First-principles data

ordered In0.25Al0.75As0.25Sb0.75 (space group No. 160) was studied in HSE06 hybrid DFT (remark: doubtful: it includes the strain energy of another functional's geometry), where its heat of formation equals -0.30 eV per atom.
Within r²SCAN+rVV10, the tantalum tin arsenide Ta4SnAs5 (space group No. 8) is found to have a heat of formation of -0.53 eV per atom.
Within r2SCAN meta-GGA, the calcium chromium oxide CaCr2O4 (space group No. 51) is found to have a heat of formation of -2.71 eV per atom. When CaCr2O4 (phase not stated) is measured, the formation enthalpy is -1830 kJ/mol (298 K).
Nb5Ga3 (space group I4/mcm) was studied in rVV10, where its heat of formation equals -0.30 eV per atom. In experiments on it, the formation enthalpy is -212 kJ/mol, or -0.2747 eV/atom (powder, high-temperature direct synthesis calorimetry).
the silver aluminum telluride AgAlTe2 (space group No. 122) was studied in rev-vdW-DF2, where its heat of formation equals -0.32 eV per atom.
Within r²SCAN+rVV10, the barium oxide BaO (space group No. 194) is found to have a heat of formation of -2.76 eV per atom. As measured, BaO (rock salt, Fm-3m) has a formation enthalpy of -133 kcal/mol.
the Sr-Au-Sn compound SrAu2Sn (space group No. 194) was studied in r2SCAN meta-GGA, where its heat of formation equals -0.60 eV per atom.
Pb3ZnSTeSe2 (space group No. 38) was studied in DFT-LDA (remark: doubtful: it relaxed to a cell whose proportions differ from the given one's by over 8%), where its heat of formation equals -0.41 eV per atom.
AuSbSe2 (space group No. 166) was studied in vdW-DF-C09, where its heat of formation equals 0.11 eV per atom.
Ta5C4N (space group No. 166) was studied in OFR2, where its heat of formation equals -0.78 eV per atom.
Within HSE06+D3(BJ), Si5GeP6 (space group Cm) is found to have a heat of formation of -0.13 eV per atom.
Pt3CTe (space group No. 14) was studied in r²SCAN+rVV10, where its heat of formation equals -0.05 eV per atom.
the Mg-Cr-Rh compound Mg2CrRh3 (space group No. 65) was studied in r2SCAN meta-GGA, where its heat of formation equals -0.39 eV per atom.
Y3Mg3CuZnAl (space group No. 174) was studied in r2SCAN meta-GGA, where its heat of formation equals -0.30 eV per atom.
Within PET-MAD-S 1.6 (machine-learned potential), Y4PoTe3 (space group No. 221) is found to have a heat of formation of -1.41 eV per atom.
the potassium strontium osmium oxide K2SrOsO5 (space group No. 71) was studied in r2SCAN meta-GGA, where its heat of formation equals -1.87 eV per atom.
the lead beryllium fluoride PbBeF4 (space group No. 62) was studied in r²SCAN+rVV10, where its heat of formation equals -3.04 eV per atom.
the ruthenium manganese germanide Ru2MnGe (space group No. 225) was studied in PBE+D3, where its heat of formation equals -0.29 eV per atom.
Within r²SCAN+SOC, Zr2TaSi2 (space group P4/mbm) (remark: doubtful: it includes the strain energy of another functional's geometry) is found to have a heat of formation of -0.89 eV per atom.
Ca2GaSbN4 (space group No. 31) was studied in r2SCAN meta-GGA, where its heat of formation equals -0.58 eV per atom.
Within r2SCAN meta-GGA, RbK3H4 (space group Pm-3m) is found to have a heat of formation of -0.28 eV per atom.
the lithium bismuth telluride Li3BiTe4 (space group No. 139) was studied in HSE06 hybrid DFT (remark: doubtful: it includes the strain energy of another functional's geometry), where its heat of formation equals -0.49 eV per atom.
Lu3GaN (space group Pm-3m) was studied in HSE06 hybrid DFT (remark: doubtful: it includes the strain energy of another functional's geometry), where its heat of formation equals -1.04 eV per atom.
CrB-type NbB (space group Cmcm) was studied in r2SCAN meta-GGA, where its heat of formation equals -0.85 eV per atom.